{"compound": "LaAlF6", "space_group": "R-3m", "method": "r²SCAN", "cell volume per atom [Å³/atom]": 11.5}
{"compound": "LaPt2In7", "space_group": "I4/mmm", "method": "r²SCAN", "cell volume per atom [Å³/atom]": 23.7}
{"compound": "Li2SrTe2", "space_group": "P-3m1", "method": "PBEsol", "cell volume per atom [Å³/atom]": 28.0}
{"compound": "CuGa3As2Se2", "space_group": "P-4m2", "system": "at 1.5 GPa", "method": "PBEsol", "cell volume per atom [Å³/atom]": 21.7}
{"compound": "Ge3Cl2Br4", "space_group": "P-3m1", "method": "rVV10", "cell volume per atom [Å³/atom]": 28.6}
{"compound": "ZnHf4N3", "space_group": "P63/mmc", "method": "r²SCAN", "cell volume per atom [Å³/atom]": 13.5}
{"compound": "Y3Ir2In3", "space_group": "P-62m", "method": "r²SCAN", "cell volume per atom [Å³/atom]": 22.9}
{"compound": "HfCrAl4", "space_group": "Pmma", "method": "r²SCAN", "cell volume per atom [Å³/atom]": 16.6}
{"compound": "RbNaBa5Sc4Sn4", "space_group": "I4mm", "method": "r2SCAN+rVV10", "cell volume per atom [Å³/atom]": 40.4}
{"compound": "Y2B2O4SeS", "space_group": "Cm", "method": "r²SCAN", "cell volume per atom [Å³/atom]": 18.9}
{"compound": "Nb5Mo4Ru", "space_group": "P4/mmm", "method": "r²SCAN", "cell volume per atom [Å³/atom]": 16.5}
{"compound": "europous iodide (EuI2)", "space_group": "Pnma", "method": "PET-OMat-S+D3(BJ) (machine-learned potential)", "cell volume per atom [Å³/atom]": 39.8, "measured": "volume = 41.82 Å³/atom (293 K, diffraction)"}
{"compound": "cubic perovskite BaVO3", "system": "-1.5% strain applied along the [111] axis", "method": "PBEsol", "cell volume per atom [Å³/atom]": 11.7}
{"compound": "Fe5B2Si", "space_group": "I4/mcm", "system": "+2.4% strain applied along the [100] axis", "method": "MACE-MPA-0 (machine-learned potential)", "cell volume per atom [Å³/atom]": 9.7}
{"compound": "Rb2PtO2", "space_group": "I4/mmm", "method": "r²SCAN", "cell volume per atom [Å³/atom]": 24.0}
{"compound": "Ca2Zn3La", "space_group": "P4/mmm", "method": "LDA", "cell volume per atom [Å³/atom]": 23.4}
{"compound": "baddeleyite-type TiO2", "space_group": "P21/c", "system": "+3% uniaxial strain along [010]", "method": "r²SCAN", "cell volume per atom [Å³/atom]": 9.8, "measured": "unstrained TiO2 (P21/c): volume = 8.68 Å³/atom (diffraction)"}
{"compound": "SrCo12B6", "space_group": "R-3m", "method": "r²SCAN", "cell volume per atom [Å³/atom]": 10.0}
{"compound": "TiPtSSe3", "space_group": "Pm", "system": "-0.75% (100) biaxial strain", "method": "rVV10", "cell volume per atom [Å³/atom]": 21.5}
{"compound": "Ra4Bi2O", "space_group": "I4mm", "method": "r2SCAN+rVV10", "cell volume per atom [Å³/atom]": 40.5}
{"compound": "SrRu2SiAs", "space_group": "I4mm", "method": "MS1", "cell volume per atom [Å³/atom]": 18.7}
{"compound": "Ca0.5Ba0.5F2", "space_group": "Pnma", "system": "disordered solid solution", "method": "r²SCAN", "remark": "The cell didn't keep the structure that is given, since its atoms lie 0.36 Å (rms) from their sites, so its values are those of a distorted form", "cell volume per atom [Å³/atom]": 15.4}
{"compound": "Ge7Si", "space_group": "R3m", "method": "r²SCAN", "cell volume per atom [Å³/atom]": 22.4}
{"compound": "MgZrCuZn", "space_group": "F-43m", "method": "WC", "cell volume per atom [Å³/atom]": 16.1}
{"compound": "KTlIn2Br4", "space_group": "P2/m", "method": "r2SCAN+rVV10", "cell volume per atom [Å³/atom]": 35.5}
{"compound": "Ca3Au5", "space_group": "P-62m", "method": "r²SCAN", "cell volume per atom [Å³/atom]": 22.8}
{"compound": "Cs7NaSi8", "space_group": "Pa-3", "method": "r²SCAN", "cell volume per atom [Å³/atom]": 39.0}
{"compound": "BaSr4InAl5", "space_group": "P-6m2", "method": "r²SCAN", "cell volume per atom [Å³/atom]": 30.2}
{"compound": "La4Ga3Si5", "space_group": "Cm", "method": "PBEsol", "cell volume per atom [Å³/atom]": 21.5}
{"compound": "NaSrSCl", "space_group": "R3m", "method": "r²SCAN", "cell volume per atom [Å³/atom]": 26.1}
{"compound": "Na3UN3", "space_group": "I4/mcm", "method": "r²SCAN", "cell volume per atom [Å³/atom]": 14.7}
{"compound": "tetragonal trinickel phosphide", "method": "r²SCAN", "cell volume per atom [Å³/atom]": 10.6, "measured": "volume = 10.98 Å³/atom (diffraction)"}